compound & space group & system & theory & remark & result & measured \\
\hline
NbTi2Si3C6 & P3m1 & - & DFT-r2SCAN & - & lattice constant a 3.202 angstrom; c 16.13 angstrom; mass per unit volume 4.000 g/cc; mean NN distance 1.938 angstrom & - \\
Eu2O2(SO4) & C2/c & - & DFT (LDA) & - & lattice constant a 13.382 angstrom; length of lattice vector b 4.149 angstrom; c 8.010 angstrom; β 107.76 degrees & - \\
Cr & Pm-3n & Li substituting for Cr (14-fold site), 1 in 32 & DFT-r2SCAN & - & lattice constant a 4.507 angstrom; mean dopant–neighbour distance over the 14 closest atoms 2.617 angstrom; relative change in mean atomic volume -0.091 % & - \\
filled skutterudite PrFe$_4$P$_{12}$ & - & - & optB86b-vdW & - & lattice constant a 7.803 angstrom & a = 7.813 Å (diffraction) \\
beta-As2Te3 & R-3m & - & r2SCAN+rVV10 & - & lattice constant a 4.051 angstrom; c 29.83 angstrom & a = 4.047, c = 29.492 Å (300 K, powder diffraction) \\
SnPt3Te8 & P2/m & - & DFT-r2SCAN & - & lattice constant a 7.045 angstrom; length of lattice vector b 4.068 angstrom; c 11.69 angstrom; mass per unit volume 8.549 g/cc; mean NN distance 2.732 angstrom; conventional unit-cell parameter β 90.76 degrees & - \\
TiAuAl & Immm & - & DFT-r2SCAN & - & lattice constant a 4.396 angstrom; length of lattice vector b 5.609 angstrom; c 7.876 angstrom; mass per unit volume 9.296 g/cc; mean NN distance 2.623 angstrom & - \\
WMoO$_4$ & P$\bar{6}$m2 & Ta atom occupying a W lattice site, doped at 1 in 4, biaxially strained by +2% in the (0001) plane & rev-vdW-DF2 & - & lattice constant a 2.881 angstrom; c 9.900 angstrom; mean dopant–neighbour distance over the 6 closest atoms 2.079 angstrom; relative change in mean atomic volume -0.231 % & - \\
Sr2Ni3 & P-3m1 & - & DFT-r2SCAN & - & lattice constant a 4.071 angstrom; c 8.699 angstrom; mass per unit volume 4.673 g/cc; mean NN distance 2.523 angstrom & - \\
calcium tin oxide (CaSnO$_3$) & Pnma & - & rev-vdW-DF2 & - & lattice constant a 5.718 angstrom; length of lattice vector b 7.927 angstrom; c 5.531 angstrom & a = 3.92 Å (perovskite, cubic or pseudocubic cell, on the paper's own axes) \\
Hf$_2$TiTe$_6$ & C2/m & biaxially strained by +2% in the (100) plane & r2SCAN+D3(BJ) & - & lattice constant a 17.43 angstrom; length of lattice vector b 3.976 angstrom; c 8.441 angstrom; mass per unit volume 6.982 g/cc; mean NN distance 2.827 angstrom; shortest Ti–neighbor distance in the first coordination shell 2.791 angstrom & - \\
strontium tetraborate (SrB$_4$O$_7$) & Pmn2$_1$ & - & RPBE & - & lattice constant a 10.936 angstrom; length of lattice vector b 4.512 angstrom; c 4.322 angstrom & a = 10.711, b = 4.427, c = 4.235 Å (diffraction, on the paper's own axes) \\
Ti2AlN & P63/mmc & - & OFR2 & - & lattice constant a 2.966 angstrom; c 13.563 angstrom & a = 2.994 Å (hexagonal H phase) \\
chalcopyrite cadmium tin phosphide & I$\bar{4}$2d & - & revPBE & - & lattice constant a 6.027 angstrom; c 11.798 angstrom & a = 5.9, c = 11.52 Å \\
Fe$_2$Ge$_3$ & P$\bar{4}$c2 & - & HSE06+D3 & - & lattice constant a 5.594 angstrom; c 8.937 angstrom & a = 5.599, c = 8.953 Å (single crystal, 298 K, single-crystal X-ray diffraction) \\
Hf$_2$Zr$_2$N$_3$ & R3m & uniaxial strain ∥ [0001]: +0.8% & DFT-r2SCAN & - & lattice constant a 3.200 angstrom; c 32.09 angstrom; mass per unit volume 10.18 g/cc; mean NN distance 2.262 angstrom; shortest N–neighbor distance in the first coordination shell 2.223 angstrom; first-shell N bond distance (max.) 2.305 angstrom & - \\
SnGe$_4$S$_3$Te$_2$ & I4mm & - & DFT-r2SCAN & - & lattice constant a 4.074 angstrom; c 29.70 angstrom; mass per unit volume 5.126 g/cc; mean NN distance 2.588 angstrom & - \\
MnZn & P4/mmm & parallel spin alignment & DFT-PBEsol & - & lattice constant a 2.691 angstrom; c 3.523 angstrom; mass per unit volume 7.832 g/cc; mean NN distance 2.593 angstrom & - \\
Pt$_5$Sn$_2$ & P4/mmm & uniaxial strain ∥ [110]: +2% & DFT-r2SCAN & - & lattice constant a 4.060 angstrom; c 7.504 angstrom; mass per unit volume 16.29 g/cc; mean NN distance 2.738 angstrom; shortest Sn–neighbor distance in the first coordination shell 2.703 angstrom; first-shell Sn bond distance (max.) 2.899 angstrom & - \\
BTO (BaTiO$_3$) & Amm2 & - & DFT-r2SCAN & - & lattice constant a 3.963 angstrom; length of lattice vector b 5.716 angstrom; c 5.749 angstrom; mass per unit volume 5.947 g/cc; mean NN distance 2.064 angstrom; closest interatomic contact involving titanium 1.852 angstrom & a = 3.99, b = 5.669, c = 5.682 Å (diffraction, on the paper's own axes); BaTiO3 (tetragonal, P4mm): density 5.9988 g/cm³ (single crystal, 298 K) \\
2H-tungsten diselenide & P6$_3$/mmc & - & r2SCAN0 & - & lattice constant a 3.285 angstrom; c 13.756 angstrom & a = 3.28, c = 12.98 Å (hexagonal) \\
La$_4$ZnAg$_2$Ga & R$\bar{3}$m & R$\bar{3}$m configuration, 100% heteroatomic pairs & DFT-r2SCAN & - & lattice constant a 5.367 angstrom; c 26.33 angstrom; mass per unit volume 6.875 g/cc; mean NN distance 3.260 angstrom & - \\
AgBiP$_2$S$_6$ & P$\bar{1}$ & - & DFT-PBE & it relaxed far from the starting structure & lattice constant a 6.520 angstrom; length of lattice vector b 7.666 angstrom; c 10.093 angstrom; unit cell angle ∠(b, c) 96.64 degrees; β 89.49 degrees; unit-cell parameter γ 97.36 degrees & a = 6.383, b = 7.144, c = 9.537 Å (single crystal, 298 K, single-crystal X-ray diffraction, on the paper's own axes) \\
olivine lithium magnesium phosphate & - & - & DFT-PBE & - & lattice constant a 10.258 angstrom; length of lattice vector b 5.969 angstrom; c 4.735 angstrom & a = 10.147, b = 5.909, c = 4.692 Å (diffraction, on the paper's own axes) \\